crystal	space group	system	experiment	method	result
Co3CrI8	C2/c	-	-	r2SCAN+U+rVV10	maximum altermagnetic splitting ΔE_max 0.25 eV; average altermagnetic spin splitting 0.110 eV; energy of the lowest non-altermagnetic order relative to the lowest altermagnetic order 0.8 meV per magnetic atom
GaCrV₂O₆	R3, #146	-	-	r2SCAN+U	mass density 5.33 g/cc
BaAuGa	P213	(110) surface	-	DFT-r2SCAN	specific surface energy 0.73 J/m^2
Hg₃Re₂O₈S₂	Cmce, #64	-	-	DFT-HSE06	volume 23.6 Å3/atom
rock-salt RbBr	-	-	bulk modulus = 13.8 GPa	DFT-PBE	B0 12 GPa
Cu₂ZnI₄	I-4, #82	-	-	DFT-r2SCAN	magnetic moment 0.00 μ_B/atom
CuGaCl₄	P-42c, #112	-	-	DFT-r2SCAN	maximum eigenvalue of the hole effective-mass tensor 19.56 m_e; vertical energy spacing from the valence band edge to the next band below 0.05 eV; minimum energy separation to the next conduction band for states near the CBM 0.67 eV; minimum energy spacing between the highest and second-highest valence bands near the band edge 0.00 eV; limited conduction-band density-of-states mass md from r²SCAN 0.52 m_e
IrCo6	C2/m	-	-	MACE-MPA-0 (machine-learned potential)	B0 215 GPa
ε-Ti2N	P42/mnm	+2.4% biaxial strain in the (001) plane	unstrained Ti2N (P42/mnm): density = 4.913 g/cm³ (X-ray density); unstrained Ti2N (rutile, P42/mnm): a = 4.945, c = 3.034 Å	DFT-PBEsol	lattice parameter a 5.021 Å; c 2.970 Å; mass density 4.867 g/cc; average distance from each atom to its closest neighbor 2.063 Å; shortest Ti–neighbor distance in the first coordination shell 2.063 Å; distance from titanium to the furthest atom in its first coordination sphere 2.119 Å
Sn₂P₂S₆	P-31c, #163	-	Sn2P2S6 (P21/c): volume = 22.66 Å³/atom (diffraction)	r2SCAN+rVV10	volume 24.9 Å3/atom
Co₂ZrSi₂	I4/mmm, #139	Nb_Zr, substitution level 1/5	-	DFT-PBEsol	average DOS within approximately ±0.4 eV of the Fermi level 0.571 states/eV per atom
CaCu₃S₄	P-3m1, #164	-	-	DFT-r2SCAN	magnetic moment 0.01 μ_B/atom
TiN on 1.9 nm HfO2 and 0.7 nm SiO2, oxygen plane with 3 N, contact plane with 4 Mo	-	-	-	DFT-PBEsol	ideal work of adhesion 7.29 J/m^2
MgTiO₂(OH)₂	Pm, #6	-	-	a switching path (energies and Berry phases in r2SCAN)	intrinsic coercive field 32.8 MV/cm
LiSmO2	Pnma	-	-	DFT-r2SCAN	E_f -3.06 eV atom⁻¹
BiScKr₂F₆	Fm-3m, #225	gap: HSE06, wavelength: 193, thickness: 500	-	r2SCAN with independent particles and HSE06's gap	ε∞ (IPA) 2.78
SrAl4	I4/mmm	-	-	DFT-r2SCAN	volume 22.2 Å3/atom
Heusler Co₂TiSi	-	-	saturation moment per atom = 0.4725 μB (polycrystal, 2 K, SQUID-VSM saturation magnetization)	DFT-r2SCAN	max. atomic moment 1.17 μB; volume magnetization μ0M 0.50 T; magnitude of the spin polarization at the Fermi level 100 %; energy by which FM order is favored over the best competing order 144 meV per magnetic atom
Rh₂ZrGa	Fm-3m, #225	-	-	DFT-r2SCAN	mass density 9.78 g/cc; E_compound − E_competing phases 41 meV atom⁻¹; D(EF) 0.91 per eV per atom
Pd2Ni2GeSi3	Pm	-	-	MACE-MPA-0 (machine-learned potential)	lowest optical phonon frequency at Γ (imaginary shown as negative) 104.5 cm-1
BaTeO₃	P2₁/m, #11	-	-	DFT-PBE	mass density 5.35 g/cc; E_compound − E_competing phases -36 meV atom⁻¹; atomisation energy per atom 4.66 eV atom⁻¹
W4Si8N16Se3	P1	-	-	r2SCAN+rVV10	mass density 5.58 g/cc; atomisation energy per atom 6.10 eV atom⁻¹
Ca₁₁Si₄O₁₈S	I4/mmm, #139	-	-	DFT-HSE06	computed energy band gap 5.02 eV
HfN on 2.1 nm HfO2 and 0.5 nm SiO2, oxygen plane with 2 C and 1 N, contact plane with 1 Ti	-	-	-	LDA	threshold voltage Vth 0.129 V; log10 of the gate leakage current density -3.29 A/cm²; Qch/q 10.1 10¹²/cm²; effective work function 4.33 eV; ideal work of adhesion 9.15 J/m^2